Computed values

Q: What does r²SCAN+rVV10 give for monoclinic K2NbI2Br4 (No. 12)?
A: The size of the Nb NMR quadrupolar coupling CQ is 79.1 MHz, the Nb NQR frequency ν_NQR (highest line) is 13.1 MHz, the principal component of the electric field gradient at the iodine site is 24.7 ×10²¹ V/m², the asymmetry parameter of the electric field gradient at I is 0.28, the size of the I NMR quadrupolar coupling CQ is 411 MHz and the I NQR frequency ν_NQR (highest line) is 122 MHz.

Task: estimate the r2SCAN result for monoclinic P2Te2O9 (No. 9).
Answer: P 3p PDOS per atom integrated over occupied states 1.0, occupied P 3p band centre relative to the VBM -5.44 eV, Te 5s PDOS per atom integrated over occupied states 1.6, occupied Te 5s band centre relative to the VBM -8.22 eV, Te 5p PDOS per atom integrated over occupied states 1.8 and occupied Te 5p band centre relative to the VBM -5.36 eV

Q: What does HSE06 give for interstitial H in h-BN (P63/mmc)?
A: The net spin moment at charge +1 is 0 μB and the net spin moment at charge -1 is 0 μB.

In the lab, ZrW2O8 (P213) shows an optical gap of 4.0 eV (at an unstated temperature). In the lab, ZrW2O8 (P213) shows a band gap of 4.0 eV (powder).
Q: What does HSE06 give for orthorhombic ZrW2O8 (No. 31)?
A: The calculated direct band gap is 5.13 eV, the calculated Eg (with SOC) is 4.93 eV and the calculated direct band gap with SOC is 5.11 eV.

Task: estimate the HSE06 result for orthorhombic BaIrO2 (No. 63) (+2% biaxial strain parallel to (010)).
Answer: calculated electronic band gap 0.0 eV

Task: estimate the r2SCAN result for triclinic CaMn2GeN4 (No. 1).
Answer: total magnetic moment per atom 0.0 μB/atom

Q: What does r²SCAN shifted to the HSE06 gap give for hexagonal Mg2Sn3O8 (No. 186)?
A: The refractive index for 589 nm light polarised normal to the c axis is 1.89 and the c-axis refractive index at 589 nm is 1.81.

Q: What does r2SCAN give for tetragonal BaSr2CaZn (No. 123)?
A: The hyperbolic bandwidth is 0.00 eV and the ⟨ε2^inter⟩ (800–2500 nm) is 28.